## α-O₃U (space group P-3m1)
r²SCAN+rVV10 results
volume: 12.7 Å³ per atom
lab value: O3U (Pm-3m): volume = 17.82 Å³/atom (diffraction)

## CsTl2MoCl6 (space group P21/c)
r²SCAN+U+rVV10 results
volume: 30.6 Å³ per atom

## AgBr₅CaTl₂ (space group Cmc2₁)
r²SCAN+rVV10 results
volume: 30.8 Å³ per atom

## ordered Mg₀.₅Zn₀.₅Ga₂ (space group Pmmm)
r2SCAN results
volume: 17.5 Å³ per atom

## Co₃Ge₄Zr₂ (space group Cmce)
r2SCAN results
volume: 14.5 Å³ per atom

## C40 CrSi₂ (space group P6₂22)
SCAN results
volume: 11.5 Å³ per atom
lab value: volume = 12.02 Å³/atom (diffraction)

## Li₂Se₂SiTe₂Zn (space group C2)
PET-OMAD-S+D3(BJ) (machine-learned potential) results
volume: 23.6 Å³ per atom

## Al₃FeMn₂ (space group P4/mmm)
r2SCAN results
remark: doubtful: it relaxed to a cell whose proportions differ from the given one's by over 8%
volume: 12.9 Å³ per atom

## Ba₃NNb₅O₁₄ (space group P1)
r²SCANh results
volume: 14.0 Å³ per atom

## Be₃N₂ (space group P6₃/mmc), -1.2% biaxial strain parallel to (0001)
PBEsol results
volume: 6.6 Å³ per atom
lab value: unstrained Be3N2 (Ia-3): volume = 6.75 Å³/atom (diffraction)

## AsGeMgP (space group I2₁2₁2₁)
WC results
volume: 23.3 Å³ per atom

## C₁₆H₁₂Cl₂O₂ (space group P-1)
r²SCAN+rVV10 results
volume: 9.7 Å³ per atom

## O3-NaCrO2 (space group R-3m)
r²SCAN+U results
volume: 10.2 Å³ per atom

## Am₂O₅Ra₃Te (space group Pmmm)
r2SCAN results
volume: 23.4 Å³ per atom

## Mo₂O₃ (space group R-3c)
HSE06 results
volume: 10.7 Å³ per atom

## SrRu2O6 (space group P-31m), -0.75% biaxial strain in the (11-20) plane
PET-OMAD-S+D3(BJ) (machine-learned potential) results
volume: 13.0 Å³ per atom